Simulation summary

With r2SCAN meta-GGA, we obtain for cubic Nb3Ni3C (space group Fd-3m, No. 227) a modulus of rigidity of 110 GPa, an elastic modulus (E) of 283 GPa, a ν of 0.28, a mass density of 8.56 g cm⁻³, a bulk modulus (K) of 219 GPa and a universal anisotropy of 0.02.
Calculations on rhombohedral BaZr(BO3)2 (barium zirconium borate) (space group R-3c, No. 167) with r2SCAN meta-GGA yield a modulus of rigidity of 36 GPa and an elastic modulus (E) of 96 GPa.
With r2SCAN meta-GGA, we obtain for monoclinic La8CuAu2 (space group C2/m, No. 12) a modulus of rigidity of 16.2 GPa, an elastic modulus (E) of 42.3 GPa, a ν of 0.30, a mass density of 7.75 g cm⁻³, a bulk modulus (K) of 35.8 GPa and a universal anisotropy of 0.55.
With r2SCAN+U, we obtain for tetragonal SrNi2V2O8 (space group I4_1cd, No. 110) a modulus of rigidity of 52 GPa and an elastic modulus (E) of 132 GPa.
With r2SCAN meta-GGA, we obtain for tetragonal NbCuAl2 (space group P4/mmm, No. 123) a modulus of rigidity of 95.3 GPa, an elastic modulus (E) of 235 GPa, a ν of 0.23, a mass density of 5.92 g cm⁻³, a bulk modulus (K) of 148 GPa and a universal anisotropy of 0.09.
Calculations on monoclinic Eu3Y(PO4)4 (space group Cm, No. 8) with r2SCAN meta-GGA yield a modulus of rigidity of 48.1 GPa, an elastic modulus (E) of 129 GPa, a ν of 0.34, a mass density of 5.12 g cm⁻³, a bulk modulus (K) of 128 GPa and a universal anisotropy of 8.3.
Calculations on cubic SrLaMgZn (space group F-43m, No. 216) with r2SCAN meta-GGA yield a modulus of rigidity of 19.5 GPa, an elastic modulus (E) of 48.6 GPa, a ν of 0.25, a mass density of 4.29 g cm⁻³, a bulk modulus (K) of 32.0 GPa and a universal anisotropy of 0.65.
Calculations on tetragonal RuS (ruthenium monosulfide) (space group P4/nmm, No. 129) with r2SCAN+rVV10 yield a modulus of rigidity of 33.7 GPa, an elastic modulus (E) of 86.5 GPa, a ν of 0.28, a mass density of 6.17 g cm⁻³, a bulk modulus (K) of 36.1 GPa and a universal anisotropy of 11.
Calculations on tetragonal Nb5VPt2 (space group P-4m2, No. 115) with r2SCAN meta-GGA yield a modulus of rigidity of 95.2 GPa, an elastic modulus (E) of 248 GPa, a ν of 0.30, a mass density of 11.2 g cm⁻³, a bulk modulus (K) of 210 GPa and a universal anisotropy of 0.50.
With r2SCAN meta-GGA, we obtain for V5FeSi2 (space group P-4m2) a modulus of rigidity of 128 GPa, an elastic modulus (E) of 315 GPa, a ν of 0.23, a mass density of 6.18 g cm⁻³, a bulk modulus (K) of 194 GPa and a universal anisotropy of 0.09.
Calculations on hexagonal Zr2PbC (space group P6_3/mmc, No. 194) with r2SCAN meta-GGA yield a modulus of rigidity of 76 GPa and an elastic modulus (E) of 190 GPa.
Calculations on tetragonal Y2Pt2In (space group P4/mbm, No. 127) with r2SCAN meta-GGA yield a modulus of rigidity of 38.1 GPa, an elastic modulus (E) of 102 GPa, a ν of 0.34, a mass density of 10.3 g cm⁻³, a bulk modulus (K) of 107 GPa and a universal anisotropy of 0.34.
Calculations on hexagonal Sc10Ge3Te3 (space group P-62m, No. 189) with r2SCAN meta-GGA yield a modulus of rigidity of 50.3 GPa, an elastic modulus (E) of 125 GPa, a ν of 0.24, a mass density of 5.11 g cm⁻³, a bulk modulus (K) of 81.2 GPa and a universal anisotropy of 0.09.
Calculations on orthorhombic Fe14CoGe (space group Cmmm, No. 65) with r2SCAN meta-GGA yield a modulus of rigidity of 74.8 GPa, an elastic modulus (E) of 196 GPa, a ν of 0.31, a mass density of 8.04 g cm⁻³, a bulk modulus (K) of 174 GPa and a universal anisotropy of 1.5.
With r2SCAN meta-GGA, we obtain for V4SnC2Se (space group P-6m2) a modulus of rigidity of 85.5 GPa, an elastic modulus (E) of 217 GPa, a ν of 0.27, a mass density of 6.85 g cm⁻³, a bulk modulus (K) of 154 GPa and a universal anisotropy of 0.01.
With r2SCAN meta-GGA, we obtain for tetragonal Mg2Ru2P (space group P4/mbm, No. 127) a modulus of rigidity of 64.4 GPa, an elastic modulus (E) of 168 GPa, a ν of 0.30, a mass density of 5.98 g cm⁻³, a bulk modulus (K) of 134 GPa and a universal anisotropy of 1.0.
With r2SCAN meta-GGA, we obtain for Sc5GeS4 (space group I4/m) a modulus of rigidity of 63 GPa and an elastic modulus (E) of 156 GPa.
Calculations on MgHg3Se4 (space group I-42m) with r2SCAN+rVV10 yield a modulus of rigidity of 13.4 GPa, an elastic modulus (E) of 37.1 GPa, a ν of 0.38, a mass density of 6.93 g cm⁻³, a bulk modulus (K) of 52.2 GPa and a universal anisotropy of 1.4.
Calculations on La2Ir5B4 (space group Fmmm) with r2SCAN meta-GGA yield a modulus of rigidity of 120 GPa, an elastic modulus (E) of 304 GPa, a ν of 0.27, a mass density of 13.4 g cm⁻³, a bulk modulus (K) of 217 GPa and a universal anisotropy of 0.14.
With r2SCAN+rVV10, we obtain for monoclinic Ca2YMgTe4 (space group P2/m, No. 10) a modulus of rigidity of 28.2 GPa, an elastic modulus (E) of 70.9 GPa, a ν of 0.26, a mass density of 4.93 g cm⁻³, a bulk modulus (K) of 48.6 GPa and a universal anisotropy of 1.0.
With r2SCAN meta-GGA, we obtain for rhombohedral Mg2Rh3Sn2 (space group R3m, No. 160) a modulus of rigidity of 58.7 GPa, an elastic modulus (E) of 153 GPa, a ν of 0.30, a mass density of 8.12 g cm⁻³, a bulk modulus (K) of 129 GPa and a universal anisotropy of 0.08.
Calculations on trigonal Li2HfN2 (space group P-3m1, No. 164) with r2SCAN meta-GGA yield a modulus of rigidity of 129 GPa, an elastic modulus (E) of 299 GPa, a ν of 0.16, a mass density of 7.41 g cm⁻³, a bulk modulus (K) of 140 GPa and a universal anisotropy of 0.43.
Calculations on tetragonal Fe2PtGe (space group P4/mmm, No. 123) with r2SCAN meta-GGA yield a modulus of rigidity of 47.1 GPa, an elastic modulus (E) of 129 GPa, a ν of 0.37, a mass density of 11.6 g cm⁻³, a bulk modulus (K) of 170 GPa and a universal anisotropy of 1.8.
With r2SCAN meta-GGA, we obtain for scheelite-type hafnium germanate a modulus of rigidity of 104 GPa, an elastic modulus (E) of 272 GPa, a ν of 0.31, a mass density of 8.44 g cm⁻³, a bulk modulus (K) of 235 GPa and a universal anisotropy of 0.30. In the lab, HfGeO4 (I41/a) shows a bulk modulus of 242 GPa (high-pressure angle-dispersive powder X-ray diffraction).